DFT results

According to GGA-PBE, orthorhombic PbHfO3 in No. 55 has a lattice parameter a of 5.926 Å, a unit-cell parameter b of 11.818 Å and a lattice parameter c of 8.260 Å. Experimentally, it has a = 5.856, b = 11.729, c = 8.212 Å (100 K, diffraction, on the paper's own axes). At the r²SCAN level, beta-brass (CuZn) shows a lattice parameter a of 2.923 Å, a density ρ of 8.572 g cm⁻³, a ⟨dNN⟩ of 2.531 Å and an average distance from Zn to its 8 nearest neighbors of 2.531 Å. Measurements on it find a = 2.945 Å (CsCl type) and a density of 8.32 g/cm³ (zhanghengite, calculated from X-ray cell). At the r²SCAN level, B2PSb in R3m (+1.5% uniaxial strain along [0001]) shows a lattice parameter a of 3.470 Å, a lattice parameter c of 34.61 Å, a density ρ of 4.813 g cm⁻³, a ⟨dNN⟩ of 2.063 Å, a distance from antimony to the closest atom in its first coordination shell of 2.182 Å and a distance from Sb to its farthest first-shell neighbor of 2.332 Å. At the r²SCAN level, selenium on the fluorine site (Se_F) in BaZnCO3F2 in No. 176 (1 in 12) shows a lattice parameter a of 4.899 Å, a lattice parameter c of 10.08 Å, a mean separation between the doped site and its nearest neighbour (NN) of 2.370 Å and a relative change in mean atomic volume of 4.691 %. At the HSE06+D3 level, Hf4SnS9Se in No. 156 (at 8 GPa) shows a lattice parameter a of 3.530 Å, a lattice parameter c of 27.14 Å, a density ρ of 6.806 g cm⁻³, a ⟨dNN⟩ of 2.504 Å, a distance from selenium to the closest atom in its first coordination shell of 2.607 Å and a distance from Se to its farthest first-shell neighbor of 2.607 Å. At the r²SCAN level, Ti5Cu3Ga2 in No. 156 shows a lattice parameter a of 2.854 Å, a lattice parameter c of 21.63 Å, a density ρ of 6.197 g cm⁻³ and a ⟨dNN⟩ of 2.672 Å. At the r²SCAN level, PNO in No. 9 (+3% biaxial strain in the (001) plane) shows a lattice parameter a of 6.745 Å, a unit-cell parameter b of 6.762 Å, a lattice parameter c of 4.625 Å, a density ρ of 2.589 g cm⁻³, a ⟨dNN⟩ of 1.569 Å and a distance from nitrogen to the closest atom in its first coordination shell of 1.554 Å. According to GGA-PBEsol, a (100) film of BaZn2Sb2 (about 13 Å thick (on the ordered crystal's own axes)) has a lattice parameter a of 5.045 Å, a unit-cell parameter b of 10.04 Å, a ⟨dNN⟩ of 2.843 Å and a vertical distance between the top and bottom atoms of 10.46 Å. According to r²SCAN, tetragonal SrHfO3 in I4/mcm (+0.75% biaxial strain in the (110) plane) has a lattice parameter a of 5.753 Å, a lattice parameter c of 8.356 Å, a density ρ of 7.543 g cm⁻³, a ⟨dNN⟩ of 2.190 Å, a distance from oxygen to the closest atom in its first coordination shell of 2.071 Å and a distance from O to its farthest first-shell neighbor of 2.090 Å. Experiment gives unstrained SrHfO3 (orthorhombic perovskite, Pnma) a density of 7.6 g/cm³. At the r²SCAN level, B replacing Zn (site 1 of 4) in Cd2 Se1 Te5 Zn4 in P1, triclinic (1 in 8) shows a lattice parameter a of 4.368 Å, a unit-cell parameter b of 7.561 Å, a lattice parameter c of 11.33 Å, an average distance from the dopant site to its 4 nearest neighbors of 2.323 Å and a relative change in mean atomic volume of -2.421 %. According to HSE, Y substituting for La in monoclinic LaTaO4 in P21/c (12.5% Y) has a lattice parameter a of 7.692 Å, a unit-cell parameter b of 5.533 Å, a lattice parameter c of 7.759 Å, an average distance from the dopant site to its 8 nearest neighbors of 2.478 Å and a relative change in mean atomic volume of -0.892 %. At the r²SCAN level, indium on the gold site (In_Au) in Pd9Au2Ag in No. 123 (25% In) shows a lattice parameter a of 3.961 Å, a lattice parameter c of 11.90 Å, an average distance from the dopant site to its 12 nearest neighbors of 2.803 Å and a relative change in mean atomic volume of 0.333 %.